Computed values

Task: estimate the vdW-DF-cx result for RhTe2 [R-3m].
Answer: total magnetic moment per atom 0.0 Bohr magnetons per atom

Q: What does r2SCAN give for NbMn<sub>3</sub>Rh<sub>4</sub> [P4/mmm]?
A: The total magnetic moment per atom is 1.8 Bohr magnetons per atom.

Task: estimate the HSE06 result for Sc<sub>5</sub>MnCu<sub>4</sub>(110) [P4/mmm] (slab thickness = 9.0 Å) (remark: doubtful).
Answer: total magnetic moment per atom 0.3 Bohr magnetons per atom

Q: What does r2SCAN give for YbRuIrGe<sub>2</sub> [I-4m2]?
A: The total magnetic moment per atom is 0.0 Bohr magnetons per atom.

Q: What does optB86b-vdW give for TaTe<sub>2</sub> [Cmc2<sub>1</sub>]?
A: The total magnetic moment per atom is 0.0 Bohr magnetons per atom.

Q: What does PBEsol give for Ti2Co [I4/mmm] (-1.2% uniaxial strain along [110]) (remark: doubtful)?
A: The total magnetic moment per atom is 0.1 Bohr magnetons per atom.

Q: What does HSE06+D3(BJ) give for TiVPtSe6 [Cm]?
A: The total magnetic moment per atom is 0.1 Bohr magnetons per atom.

Q: What does r2SCAN give for YSc2Hf6Al3 [P4/mmm]?
A: The total magnetic moment per atom is 0.0 Bohr magnetons per atom.

Q: What does r2SCAN+U give for NiU<sub>3</sub>O<sub>10</sub> [P-1]?
A: The total magnetic moment per atom is 0.0 Bohr magnetons per atom.

Q: What does vdW-DF-cx give for CsOsF6 [R-3] (-1.5% uniaxial strain along [1-100])?
A: The total magnetic moment per atom is 0.4 Bohr magnetons per atom.

Q: What does r2SCAN+U give for Gd3CuO6 [R-3] (remark: the magnetic order is undecided)?
A: The total magnetic moment per atom is 1.9 Bohr magnetons per atom.

Task: estimate the BEEF-vdW result for Fe<sub>4</sub>Co<sub>3</sub>Mn [I4/mmm].
Answer: total magnetic moment per atom 2.2 Bohr magnetons per atom

Q: What does PBEsol give for BaOsFeO6 [P-31m]?
A: The total magnetic moment per atom is 0.3 Bohr magnetons per atom.

Q: What does r2SCAN give for Rb<sub>2</sub>NaNiF<sub>6</sub>(110) [Fm-3m] (slab thickness = 11.8 Å) (remark: doubtful)?
A: The total magnetic moment per atom is 0.2 Bohr magnetons per atom.

Q: What does r2SCAN+rVV10 give for Ba2PrInTe5 [Cmc21] (remark: 4f moments left out)?
A: The total magnetic moment per atom is 0.0 Bohr magnetons per atom.

Task: estimate the r2SCAN result for Ni<sub>2</sub>ZrTe<sub>3</sub> [C2/m].
Answer: total magnetic moment per atom 0.0 Bohr magnetons per atom

Task: estimate the r2SCAN result for LiFeP [P4/nmm].
Answer: total magnetic moment per atom 0.0 Bohr magnetons per atom

Task: estimate the r2SCAN result for GdZnSbO [P4/nmm].
Answer: total magnetic moment per atom 0.0 Bohr magnetons per atom

Q: What does r2SCAN give for PdPtSi<sub>2</sub> [P2<sub>1</sub>/m]?
A: The total magnetic moment per atom is 0.0 Bohr magnetons per atom.

Task: estimate the r2SCAN0 result for K<sub>2</sub>EuSiSe<sub>5</sub> [P2<sub>1</sub>/c].
Answer: total magnetic moment per atom 0.8 Bohr magnetons per atom

Q: What does r2SCAN give for Zr<sub>6</sub>Ga<sub>2</sub>B [P-62m]?
A: The total magnetic moment per atom is 0.0 Bohr magnetons per atom.

Q: What does SCAN0 give for BaTaIrO<sub>6</sub> [P312]?
A: The total magnetic moment per atom is 0.2 Bohr magnetons per atom.

Q: What does r2SCAN give for Ba<sub>2</sub>NiReO<sub>6</sub> [Fm-3m]?
A: The total magnetic moment per atom is 0.3 Bohr magnetons per atom.
Experimentally, Ba2NiReO6 (Fm-3m) has a saturation moment per atom of 0.1 μB.

Task: estimate the r2SCAN result for FePd<sub>5</sub> [Cmmm].
Answer: total magnetic moment per atom 0.9 Bohr magnetons per atom

Task: estimate the r2SCAN+U result for BaAgCuF<sub>6</sub> [C2].
Answer: total magnetic moment per atom 0.2 Bohr magnetons per atom

Task: estimate the LDA result for Mn<sub>2</sub>FePb [P4/mmm].
Answer: total magnetic moment per atom 1.9 Bohr magnetons per atom

Task: estimate the r2SCAN result for the (110) surface of TiVRhGa [F-43m] (6.5 Å film).
Answer: total magnetic moment per atom 0.8 Bohr magnetons per atom

Task: estimate the r2SCAN result for La<sub>6</sub>AlGe<sub>2</sub> [Immm].
Answer: total magnetic moment per atom 0.1 Bohr magnetons per atom

Task: estimate the r2SCAN+rVV10 result for Tl<sub>2</sub>PuBr<sub>2</sub>Cl<sub>4</sub> [C2/m].
Answer: total magnetic moment per atom 0.4 Bohr magnetons per atom

Task: estimate the r2SCANh result for LiZn<sub>7</sub>V<sub>7</sub>O<sub>24</sub>(SO<sub>4</sub>) [P1].
Answer: total magnetic moment per atom 0.0 Bohr magnetons per atom

Task: estimate the r2SCAN result for HfS [P4/nmm].
Answer: total magnetic moment per atom 0.0 Bohr magnetons per atom

Q: What does r2SCAN+rVV10 give for VSnAs<sub>2</sub> [Cm]?
A: The total magnetic moment per atom is 0.0 Bohr magnetons per atom.